crystal	symmetry	case	expt.	theory	remark	result
rhombohedral Sb	R-3m	-	density 6.6 g/cm³ (293 K), cohesive energy 264 kJ/mol (0 K)	r2SCAN+rVV10	-	density 6.59 g/cm³; cohesive energy 2.80 eV/atom; states at Fermi level 0.074 per eV per atom
K3Nb3O6(BO3)2	P-62m	-	-	r²SCAN	-	gap slope with pressure 20.5 meV/GPa; calculated gap slope with log volume -3.21 eV; hydrostatic bulk modulus 157 GPa
rhombohedral Al2Au4CuMg(10-10)	R-3m	film thickness 5.1 Å	-	r²SCAN	-	mean distance to the nearest neighbour 2.566 Å; distance between the film's outermost nuclei 3.877 Å; shortest distance between two atoms 2.482 Å
monoclinic CuN2Sr8	C2/m	-	-	r2SCAN+rVV10	-	elastic constant (C11) 18.3 GPa; elastic constant (C12) 13.2 GPa; elastic constant (C13) 7.0 GPa; elastic constant (C22) 13.7 GPa; elastic constant (C23) 9.5 GPa; elastic constant (C33) 16.3 GPa
monoclinic CrRu3Si4	P2_1	-	-	r²SCAN	-	net moment 0.00 μB per atom
monoclinic OsSSb	P2_1/c	recoil-free γ-ray resonance absorption by osmium-189	-	r²SCAN	-	isomer shift against a source of ¹⁸⁹Ir (Os) 0.82 mm/s
rhombohedral MoN2NbZr	R3m	-	-	r²SCAN	-	volume 12.6 Å³ per atom
orthorhombic IrO4Si	Pmma	-	-	r²SCAN	-	volume 11.8 Å³ per atom
trigonal C2Ga2TaTi3	P3m1	-	-	r²SCAN	-	resistivity times mean free path along worst axis 28.4 ×10⁻¹⁶ Ω m²
tetragonal AgCa2In8	P4/mmm	-	-	r²SCAN	-	elastic constant (C11) 75.3 GPa; elastic constant (C12) 23.4 GPa; elastic constant (C13) 36.5 GPa; elastic constant (C33) 66.7 GPa; elastic constant (C44) 22.1 GPa; elastic constant (C66) 16.3 GPa
SbNbO4	I41/a	-	SbNbO4 (Pna21): band gap 3.12 eV (powder)	PBE0	-	calculated band gap 3.55 eV
trigonal FeGeO6Sb	P-31c	-	-	r2SCAN+U	-	field gradient Vzz (Fe) -0.64 ×10²¹ V/m²; field gradient's asymmetry (Fe) 0.00; field gradient Vzz (Ge) 1.93 ×10²¹ V/m²; field gradient's asymmetry (Ge) 0.00; quadrupole coupling size (Ge) 9.13 MHz; highest NQR line (Ge) 1.52 MHz
orthorhombic RhSr2Zn	Amm2	-	-	r²SCAN	-	width of hyperbolic range 0.00 eV; mean interband ε2 from 800 to 2500 nm 24
monoclinic Ag2AlS6Ti2	C2/m	-	-	r²SCAN	-	electron mass (at 7° from a) 0.58 m_e; electron mass (at 7° from the normal to the ab plane) 1.9 m_e; electron mass (along b) 4.2 m_e
monoclinic C4H3KN2O4	C2/c	-	-	r2SCAN+rVV10	-	vibrational free energy (50 K) 158 meV/atom; vibrational free energy (100 K) 156 meV/atom; vibrational free energy (200 K) 148 meV/atom; vibrational free energy (298 K) 135 meV/atom; vibrational free energy (600 K) 70 meV/atom; vibrational free energy (1000 K) -58 meV/atom
orthorhombic AsKNaSe3	Cmcm	-	-	r2SCAN+rVV10	-	quadrupole coupling size (Na) 1.08 MHz; highest NQR line (Na) 0.541 MHz; field gradient Vzz (As) 13.1 ×10²¹ V/m²; field gradient's asymmetry (As) 0.41; quadrupole coupling size (As) 98.4 MHz; highest NQR line (As) 50.6 MHz
triclinic Mo10Na6O33	P-1	-	-	r²SCAN	-	electron mass (along a) 1.2 m_e; electron mass (at 4° from the normal to the ac plane) 26 m_e
β′-As2Te3(001)	P2_1/m	terminated by 8 Te over As	-	r2SCAN+rVV10	-	surface energy 0.17 J/m²
calcium ferrite-type Al2MgO4	Pnma	-	-	HSE	-	calculated least direct gap 7.24 eV
C5H3ClN2O2	P1	at 2 GPa	-	SevenNet-0+D3(BJ) (machine-learned potential)	-	lowest optical phonon at the zone centre (negative if imaginary) 54.09 cm⁻¹
hexagonal Cl3TlV	P6_3/mmc	-	-	r2SCAN+U+rVV10	-	volume 24.4 Å³ per atom
TiAl3-type Pt3V	-	-	saturation moment per atom 0.025 μB (4.2 K, high-field magnetization to 150 kOe)	LDA	-	net moment 0.08 μB per atom
diamond-cubic Ge	Fd-3m	Si on Ge's site next to interstitial H	-	HSE	shallow levels aren't counted	highest stable charge 1 e; lowest stable charge -1 e
rock-salt MgO(100) with a TaN(10-10) (P-62m) overlayer, coincidence cell 2	-	-	-	r2SCAN+rVV10	-	shortest distance across 2.12 Å